DFT results

CoNiRuTa in Pmmm, orthorhombic; r2SCAN meta-GGA; site moments (Ta): -0.19 μB; site moments (Co): 1.46 μB; site moments (Ni): 0.09 μB; site moments (Ru): 0.36 μB
chalcopyrite CuGaSe2, Ga_{i}; HSE06 hybrid DFT; transition level above valence band (+1/0): 1.41 eV; transition level below conduction band (+1/0): 0.01 eV
non-crystalline Al0.6La0.4O0.69N0.54; r2SCAN+rVV10 (remark: a learned potential made the glass); density: 4.723 g/cm³; Young's modulus: 110.257 GPa; mean coordination of the cations: 4.981; mean bond length: 2.198 Å; formation energy: -2.500 eV/atom
La4PtRu in C2/c, monoclinic; r2SCAN meta-GGA; states at the Fermi level: 0.93 per eV per atom
K3O8Ta in I-42m, tetragonal; r2SCAN shifted to the HSE06 gap; refractive index at long wavelengths: 1.67; electronic permittivity: 2.78; refractive index at 589 nm: 1.68; birefringence at long wavelengths: 0.105; birefringence at 589 nm: 0.109; Abbe number: 55
Au2O8Sr5 in I4/mmm, tetragonal, at 300 K; r2SCAN meta-GGA; cubic forces at classical thermal displacements percent of harmonic: 17; four phonon percent of heat carrying phonons scattering: 9; tunnelling percent of conductivity: 9
C12H10CdN2O4 in I4122, tetragonal; r2SCAN+rVV10; nearest neighbours (H–C): 1.08 Å; nearest neighbours (C–O): 1.26 Å; nearest neighbours (N–C): 1.34 Å; nearest neighbours (C–C): 1.38 Å; nearest neighbours (N–Cd): 2.32 Å
As3Cu2PSi2 in Pmn21, orthorhombic; r2SCAN meta-GGA; density: 4.68 g/cm³; cohesive energy: 3.73 eV/atom; states at Fermi level: 0.364 per eV per atom
Ir4ScTi2V2Y in C222, orthorhombic, -3% biaxial strain in the (001) plane; r2SCAN meta-GGA; density of states within about 0.2 eV of the Fermi level: 0.605 states/eV per atom; energy relative to the unstrained cell: 25.93 meV/atom; mean in-plane stress, positive in tension: -7.844 GPa
BiNPr2 in P4/nmm, tetragonal, CB electrons; r2SCAN+SOC (remark: The undoped crystal's own electrons and holes change the coefficient by 10 μV/K or more up to 10²⁰ per cm³ at 300 K, up to 10²⁰ at 600 K and up to 10²¹ at 900 K, and the second set's often at heavier doping and lower temperature too. Those values, of which some even have their sign reversed, hang on the overlap, and on giving electrons and holes the same relaxation time. r2SCAN can close a real gap. In the DFT code and without spin-orbit coupling, HSE06 gives these bands no gap); highest power factor over relaxation time (300 K): 6.2 ×10¹⁰ W/(m K² s); highest power factor over relaxation time (600 K): 16 ×10¹⁰ W/(m K² s); highest power factor over relaxation time (900 K): 28 ×10¹⁰ W/(m K² s)
NiRh2Ta in P4/mmm, tetragonal; r2SCAN meta-GGA; elastic constant (C11): 396 GPa; elastic constant (C12): 177 GPa; elastic constant (C13): 211 GPa; elastic constant (C33): 406 GPa; elastic constant (C44): 167 GPa; elastic constant (C66): 176 GPa
NaRbS in P4/nmm, tetragonal, Mg_{Na}, in the growth that favours it most; r2SCAN+rVV10 with HSE06 band edges (remark: further charges may be stable); formation energy with Fermi level at valence band top (charge +1): -2.46 eV; formation energy with Fermi level at valence band top (charge 0): 0.93 eV
B2Co3Nb2 in C2/m, monoclinic; r2SCAN meta-GGA; elastic constant (C46): 11.5 GPa
SiAs in R-3m; r2SCAN+rVV10; energy above hull: 15 meV/atom; cohesive energy: 4.04 eV/atom; density: 3.76 g/cm³ [experiment: SiAs (C2/m): density = 3.76 g/cm³]
Hf3SeTe2 in R32, rhombohedral; revTPSS (remark: doubtful: it includes the strain energy of another functional's geometry); formation energy: -0.90 eV/atom
P2Zn in I4122, tetragonal; r2SCAN meta-GGA; hole mass (harmonic mean over directions): 0.265 m_e [experiment: P2Zn (P21/c): hole mass = 4.27 m_e (along a, exciton reflectivity and transmission spectra)]
GaN2Ti4Zn in P-6m2, hexagonal; r2SCAN meta-GGA; electrons per atom (filled shells, Ga 4p): 2.3; band centre from the Fermi level (filled shells, Ga 4p): -2.96 eV; electrons per atom (filled shells, N 2p): 4.1; band centre from the Fermi level (filled shells, N 2p): -5.58 eV
Ga2Mn6Sn4Tm in P6/mmm, hexagonal; r2SCAN meta-GGA (remark: 4f moments left out); log moment slope with log volume: 0.96; hydrostatic bulk modulus: 66.5 GPa
Nb3O8 in Pmma, orthorhombic; HSE06 hybrid DFT; computed gap of one spin: 3.52 eV
AgGa4IrSc2 in Amm2, orthorhombic; r2SCAN meta-GGA; interband ε2 (0.5 eV): 44; interband ε2 (0.75 eV): 28; interband ε2 (1 eV): 25; interband ε2 (1.25 eV): 29; interband ε2 (1.5 eV): 25; interband ε2 (2 eV): 20
forsterite (Mg2O4Si) in Pnma, orthorhombic; HSE06 hybrid DFT; complexity factor of the electrons in HSE06: 1; electron mass in HSE06, in the lightest direction: 0.42 mₑ; electron mass in HSE06, in the heaviest direction: 0.44 mₑ; least vertical distance from the electrons' band to the next, near its edge, in HSE06: 1.61 eV; assured complexity factor of the electrons in HSE06: 1; assured density-of-states mass of the electrons in HSE06: 0.42 mₑ
Tl2CdSnTe4 in I-42m; HSE06 hybrid DFT; computed least direct gap: 0.91 eV
CO5Sr3 in I4/mcm, tetragonal, Cl_{O}, site 16l at 0.12 0.62 0.33; r2SCAN with HSE06 band edges; transition level above valence band (+1/0): 4.42 eV; transition level below conduction band (+1/0): 2.17 eV; transition level above valence band (0/-1): 4.55 eV; transition level below conduction band (0/-1): 2.03 eV
Ga4N3P, (11-20) film, about 8 Å thick (on the ordered crystal's own axes); GGA-PBEsol; lattice constant a: 5.761 Å; lattice constant b: 11.27 Å; mean distance to the nearest neighbour: 1.963 Å; height between the outermost atoms: 8.149 Å
CrKSe2 in R-3m, rhombohedral; r2SCAN meta-GGA; rms displacement at 298 K (K, c): 0.119 Å; rms displacement at 298 K (K, perpendicular to c): 0.127 Å; rms displacement at 298 K (Cr, c): 0.090 Å; rms displacement at 298 K (Cr, perpendicular to c): 0.079 Å; rms displacement at 298 K (Se, c): 0.090 Å; rms displacement at 298 K (Se, perpendicular to c): 0.087 Å
N8Sc3TaZr4 in R-3m, rhombohedral; r2SCAN meta-GGA; states at the Fermi level: 0.28 per eV per atom
Ag2HgS3SiTe in Cm, monoclinic; HSE06 hybrid DFT; volume: 24.6 Å³/atom
Y2AuO2 in I4/mmm; r2SCAN meta-GGA; mean Bader basin volume (Y): 13.8 Å³; mean Bader basin volume (Au): 35.2 Å³; mean Bader basin volume (O): 13.0 Å³
GeSc5Te4 in I4/m, tetragonal, (100) surface, 18.2 Å film; r2SCAN meta-GGA; work function: 3.20 eV
AuCs5O2S in P4/mmm, tetragonal; r2SCAN meta-GGA; lowest optical phonon at the zone centre (negative if imaginary): 22.43 cm⁻¹
LaBS3 in Pna21, at 300 K; r2SCAN meta-GGA; cubic forces at classical thermal displacements percent of harmonic: 17; four phonon percent of heat carrying phonons scattering: 6; tunnelling percent of conductivity: 11
low cristobalite (O2Si); r2SCAN meta-GGA; powder d: 0.00 pm/V; largest d with pump and harmonic polarised alike: 0.00 pm/V